Calculated properties

| Formula | Symmetry | System | Theory | Remark | Result | lab value |
|---|---|---|---|---|---|---|
| RhPd2Pt3 | P4/mmm | - | DFT-r2SCAN | metallic, and in good metals electrons carry most of the heat | Pugh ratio (K/G) 2.92; longitudinal wave velocity 4.45 km s⁻¹; transverse wave speed cT 2.15 km s⁻¹; Debye velocity 2.42 km s⁻¹; T_Debye 293 K; κph,min 0.80 W/(m·K) | - |
| Zn₂NBr | Pna2₁ | - | DFT-HSE06 | - | calculated VBM–CBM gap 3.38 eV | band gap 3.28 eV |
| CdBiSb | P1 | - | r²SCAN+rVV10 | - | calculated energy gap including spin-orbit interaction 0.00 eV | - |
| Fr₂K(CO₃)₂ | C2/m | - | DFT-r2SCAN | - | C 2p PDOS at EF (states/eV/C atom) 0.00; O 2p PDOS at EF (states/eV/O atom) 1.50 | - |
| ScMnF5 | C2/c | - | HISS | - | calculated VBM–CBM gap 6.63 eV | - |
| NaBrO₃ | P2₁3 | - | revPBE+D3 | - | P-wave velocity 3.96 km s⁻¹; transverse sound speed cT 2.29 km s⁻¹; T_Debye 304 K | longitudinal speed of sound 3.945 km/s (cubic, single crystal, 300 K, Hill average of single-crystal constants, adiabatic, ultrasonic pulse), transverse speed of sound 2.235 km/s (cubic, single crystal, 298 K, Hill average of single-crystal constants, adiabatic, ultrasonic pulse), Debye temperature 217 K (from elastic constants, BrO3 counted as one unit) |
| TaRu₃ | Pm3̄m | - | PBEsol+DMFT at 600 K with a fixed double counting | - | magnetic-ion character at the poorer band edge in DMFT, set to 0 if gapless or if a wide band determines the gap 0.00 % | - |
| AuPO4 | I-4 | - | DFT-r2SCAN | - | electron effective mass for density of states calculations 3.8 mₑ; effective density of states at the conduction band edge at 300 K 1.8e+20 per cm³; energy offset of the second conduction band from the first 3.01 eV; effective mass of a hole (m*h) 4.4 mₑ; m*_DOS,h 13 mₑ; VB effective density of states at 300 K 1.1e+21 per cm³ | - |
| V₃MoFe₂ | P4/mmm | - | DFT-r2SCAN | - | lightness (L*) 80; CIE a* -1; b* 1; CIELAB chroma C* 1 | - |
| SrCaSi | F-43m | - | DFT-r2SCAN | - | E_f -0.48 eV per atom | - |
| C₁₇H₁₃N₃O | P1̄ | - | r²SCAN+rVV10 shifted to the HSE06 gap | - | RI at 589 nm (vibration direction 26° from a) 1.75; refractive index (589 nm, 36° from c) 1.81; refractive index (589 nm, 54° from c) 2.08 | - |
| MgNi₂O₄ | I4₁/amd | - | r²SCAN+U | - | energy above the ground-state hull 37 meV atom⁻¹; ρ 4.90 g/cc | - |
| PdCr₂Te₄ | Fd3̄m | neutral Te vacancy, Te-rich conditions | r²SCAN+rVV10 | - | defect formation enthalpy ΔHf 2.67 eV | - |
| Mg₂Pt₄AlGa₃ | C2 | - | DFT-PBEsol | - | density of electronic states g(E) within roughly 0.4 eV on either side of the Fermi level 0.349 states/eV per atom; ΔE vs. Fmm2 order -0.458 meV atom⁻¹ | - |
| CuTiSn2Se5 | Cmc21 | - | r²SCAN+rVV10 | - | cell volume per atom 23.2 Å^3/atom | - |
| Co2SiO4 | Fddd | - | DFT-r2SCAN | - | total magnetic moment per atom 0.00 μB per atom | - |
| KAg₂BiCl₆ | R3 | - | r²SCAN+rVV10 shifted to the HSE06 gap | - | real part of the refractive index at 589 nm with the electric field perpendicular to c 1.99; refractive index for 589 nm light polarised parallel to the c-axis 1.96 | - |
| HfRuRhGa | F4̄3m | Ru-99 Moessbauer spectrometry | DFT-r2SCAN | - | chemical isomer shift of Ru relative to ruthenium metal -0.50 mm/s; Ru quadrupole coupling constant 0.00 mm/s | - |
| Ta₂WC₂Si | I4mm | - | DFT-PBEsol | - | elastic tensor component C33 388.3 GPa; elastic tensor component C44 92.74 GPa; direction-averaged ωp 4.149 eV; ab-plane unscreened plasma frequency 5.017 eV; c-axis unscreened plasma energy 1.136 eV; bulk resistivity × MFP, directional mean 13.37 10⁻¹⁶ Ω m² | - |
| zinc-blende CdTe | F4̄3m | Ti at an interstitial site | DFT-HSE06 | further charges may be stable | zero-phonon transition energy for hole capture by the q = +1 defect 1.18 eV; lattice relaxation energy for hole capture by the +1 charge state 0.21 eV; ⟨ħω⟩ (h⁺ capture, initial q = +1) 16 meV; lower-bound Huang-Rhys factor for capture of a hole by the defect with charge +1 13.5; classical hole capture barrier (q = +1) 1.10 eV; vertical emission energy for radiative hole capture by the +1 state 0.97 eV | - |
| Sc₂Ni₃PtSi₄ | P4̄m2 | - | DFT-r2SCAN | - | ρλ figure of merit along the worst transport axis 19.9 ×10⁻¹⁶ Ω m² | - |
| Hf₂TiPd₉ | P4/mmm | - | DFT-r2SCAN | - | DOS at EF 0.16 per eV per atom | - |
| Ba₂TaNb₄O₉ | P4/mmm | - | r²SCAN, from the Fermi surface | - | mean intraband plasma frequency 3.06 eV | - |
| La₄Te₂SeS | P2/m | - | r²SCAN+rVV10 | - | single-crystal elastic constant C44 55.6 GPa; single-crystal elastic constant C55 54.9 GPa; single-crystal elastic constant C66 35.2 GPa; single-crystal elastic constant C15 -26.6 GPa; single-crystal elastic constant C25 26.7 GPa; single-crystal elastic constant C35 -0.1 GPa | - |
| SrZrBi | P4/nmm | - | r²SCAN+rVV10 | - | ρλ figure of merit along the worst transport axis 726 ×10⁻¹⁶ Ω m² | - |
| Ti2VGa2 | P4/mbm | - | DFT-r2SCAN | - | V quadrupolar coupling constant CQ (absolute value) 2.05 MHz; highest ν_NQR(V) 0.438 MHz; electric field gradient (EFG) Vzz at gallium nuclei -3.20 ×10²¹ V/m²; Ga-site field-gradient asymmetry parameter 0.45; Ga quadrupolar coupling constant CQ (absolute value) 13.2 MHz; highest ν_NQR(Ga) 6.83 MHz | - |
| ScAlPAs | R3m | - | DFT-PBEsol | - | cell volume per atom 24.1 Å^3/atom | - |
| Sb (0001) bonded to Al₂O₃ (100) (β-gallia type) | - | - | r²SCAN+rVV10 with HSE06 band edges | - | Schottky barrier to the conduction band 3.09 eV | - |
| τ7-Fe₂Al₃Si₃ | - | - | DFT-r2SCAN | - | Re(ε) at 633 nm 19; dielectric loss factor ε″ at 633 nm wavelength 16 | - |
| BaSrInNbO₆ | F4̄3m | holes | HSE06+SOC | - | maximum PF/τ at 300 K 36 ×10¹⁰ W/(m K² s); maximum PF/τ at 600 K 67 ×10¹⁰ W/(m K² s); maximum PF/τ at 900 K 83 ×10¹⁰ W/(m K² s) | - |
| ScAgSn₂Se₄ | P1̄ | P1̄ ordering | DFT-PBEsol | - | E_f -0.71 eV per atom | - |
| rhombohedral GeTe | - | N at an interstitial site | r²SCAN+rVV10 with HSE06 band edges | - | ε(−1/0) − Ev 0.01 eV; Ec − ε(−1/0) 0.71 eV | - |